Computed values

Q: What does r²SCAN+rVV10 give for LiAuI6 (P-1, no. 2)?
A: The electric field gradient asymmetry η at the lithium nucleus is 0.61.

Q: What does r²SCAN with HSE06 band edges give for Mo on Bi's site in Bi14Mo5O36 (C2) (site 4c at 0.24 0.0 0.81) (remark: further charges may be stable)?
A: The unpaired electron number in the q = +3 state is 0.00, the unpaired electron number in the q = +2 state is 1, the unpaired electron number in the q = -1 state is 2 and the unpaired electron number in the q = -2 state is 1.

Task: estimate the r2SCAN result for ScNiGa4 (Cmcm, no. 63).
Answer: B_0 105 GPa

Task: estimate the r2SCAN result for Ti2InAl (Pmmn, no. 59).
Answer: E_form -0.29 eV atom⁻¹

Q: What does r²SCAN with HSE06 band edges give for a v_Cd center in B1 CdO (under the most favorable growth conditions for the defect)?
A: The formation energy at the VBM for charge state +2 is 3.20 eV, the formation energy at the VBM for charge state +1 is 3.68 eV and the formation energy at the VBM for charge state -2 is 4.88 eV.

Task: estimate the r2SCAN result for Y2Au6Cd (I4/mmm, no. 139) (wavelength: 633, thickness: 10).
Answer: minimum plasma energy over polarizations 5.01 eV, ratio of the second-largest to the largest principal plasma energy 1, reflectance (633 nm) 65 %, −ε_1/ε_2 at 633 nm 0.65, CIELAB lightness 82 and CIE a* 1

Q: What does PET-OMat-S (machine-learned potential) give for SrLaTeSe (R3m, no. 160)?
A: The elastic stiffness c44 is 38.94 GPa, the Poisson's ratio from the Hill-averaged bulk and shear moduli is 0.267, the longitudinal wave velocity of the polycrystalline aggregate is 3.828 km/s, the polycrystalline transverse sound velocity is 2.158 km/s and the Debye temperature from elastic constants is 224.0 K.

Task: estimate the r²SCAN+rVV10 shifted to the HSE06 gap result for CuC10N2H8I2Cl2 (P-1).
Answer: zero-frequency electronic refractive index 1.89, optical dielectric constant 3.56, real refractive index (589 nm) 1.94, zero-frequency electronic birefringence Δn(0) 0.365, birefringence Δn at 589 nm 0.401 and Abbe coefficient 21

Q: What does r2SCAN give for KAg3Cd(CN)6 (P312, no. 149)?
A: The K 3p orbital occupancy per atom is 6.0, the occupied K 3p band center relative to the valence band maximum is -12.19 eV, the Ag 4d orbital occupancy per atom is 9.7, the occupied Ag 4d band center relative to the valence band maximum is -2.87 eV, the Cd 4d orbital occupancy per atom is 9.9 and the occupied Cd 4d band center relative to the valence band maximum is -6.87 eV.

Q: What does r²SCAN+rVV10 give for C9H7CrO3 (P-1, no. 2)?
A: The O 2p orbital occupancy per atom is 4.5 and the occupied O 2p band center relative to the valence band maximum is -6.01 eV.

Q: What does r²SCAN+rVV10 give for Sr3US6 (R-3c)?
A: The root-mean-square displacement of Sr along one axis at 298 K is 0.110 angstrom, the root-mean-square displacement of U along one axis at 298 K is 0.082 angstrom and the root-mean-square displacement of S along one axis at 298 K is 0.113 angstrom.

Q: What does a learned potential give for glassy gallium-germanium-antimony-selenium (5 at.% Ga, 8 at.% Ge, 9 at.% Sb and 78 at.% Se)?
A: The dens. is 4.436 g/cm³ and the atomic density is 32.641 atoms/nm³.

Task: estimate the r²SCAN, with a whole hole result for BeAl2S4 (I-42m) (element: Be, hole: whole).
Answer: energy of the first inflection in the beryllium K-edge XANES in the full core-hole (FCH) approximation 115.4 eV, position of the lowest-energy peak in the beryllium K-edge X-ray absorption spectrum calculated with a full 1s core hole 116.8 eV, absorption cross-section at the first Be K-edge peak with a full core hole 10.530 Mb and Be K-edge XANES main peak position with a full core hole 116.8 eV

Q: What does r2SCAN give for Ba2EuPtO6 (Fm-3m)?
A: The magnetisation μ_0M is 0.39 T and the DOS spin polarization at E_F is 100 %.

Q: What does HSE06+D3 give for SiTe (Pnma, no. 62)?
A: The E_form is 0.17 eV atom⁻¹.

Q: What does r²SCAN+rVV10 give for YAgTe2 (P-421m, no. 113)?
A: The Ag 4d orbital occupancy per atom is 9.9, the occupied Ag 4d band center relative to the valence band maximum is -4.10 eV, the Y 4d orbital occupancy per atom is 1.9, the Te 5s orbital occupancy per atom is 1.7, the occupied Te 5s band center relative to the valence band maximum is -11.06 eV and the Te 5p orbital occupancy per atom is 4.7.

Task: estimate the HSE06 + SOC result for holes in CaSn4Te5 (Immm).
Answer: absolute Seebeck coefficient S(T = 900 K) at doping level N = 1e+18 cm⁻³ 159 uV/K, absolute Seebeck coefficient S(T = 900 K) at doping level N = 1e+19 cm⁻³ 304 uV/K, absolute Seebeck coefficient S(T = 900 K) at doping level N = 1e+20 cm⁻³ 197 uV/K and absolute Seebeck coefficient S(T = 900 K) at doping level N = 1e+21 cm⁻³ 81 uV/K

Q: What does r2SCAN give for Ca2Mg3Ga2 (C2/m, no. 12)?
A: The absorptive part of the interband relative permittivity at 0.5 eV is 74, the absorptive part of the interband relative permittivity at 0.75 eV is 45, the absorptive part of the interband relative permittivity at 1 eV is 38, the absorptive part of the interband relative permittivity at 1.25 eV is 37, the absorptive part of the interband relative permittivity at 1.5 eV is 26 and the absorptive part of the interband relative permittivity at 2 eV is 15.

Task: estimate the HSE06 + SOC result for holes in Ba2InO3F (P4/nmm, no. 129).
Answer: absolute Seebeck coefficient S(T = 300 K) at doping level N = 1e+18 cm⁻³ 552 uV/K, absolute Seebeck coefficient S(T = 300 K) at doping level N = 1e+19 cm⁻³ 354 uV/K, absolute Seebeck coefficient S(T = 300 K) at doping level N = 1e+20 cm⁻³ 156 uV/K and absolute Seebeck coefficient S(T = 300 K) at doping level N = 1e+21 cm⁻³ 24 uV/K

Task: estimate the r2SCAN result for Ta11Ru (Immm, no. 71).
Answer: mean net atomic charge of Ta from Bader analysis 0.13 e and mean net atomic charge of Ru from Bader analysis -1.42 e

Q: What does DD-r²SCANH with spin-orbit coupling give for monoclinic GaAlO3 (C2/m)?
A: The theoretical band-gap energy is 6.83 eV.
Measurements on GaAlO3 (alloy, R-3c) find a band gap of 6.45 eV (film, XPS energy-loss onset).

Task: estimate the r²SCAN+rVV10 result for Sn3IrS8 (R-3m).
Answer: average Bader volume of Sn 14.8 Å3, average Bader volume of Ir 15.2 Å3 and average Bader volume of S 25.1 Å3

Task: estimate the r²SCAN with HSE06 band edges result for a v_Ca center in Ca2Al2Hf2O9 (Pbcn, no. 60) (under the most favorable growth conditions for the defect).
Answer: formation energy with the Fermi level at midgap 0.52 eV

Task: estimate the r2SCAN result for Hf2Ti4In2C (Immm, no. 71).
Answer: worst-axis ρ_0λ 57.8 ×10⁻¹⁶ Ω m²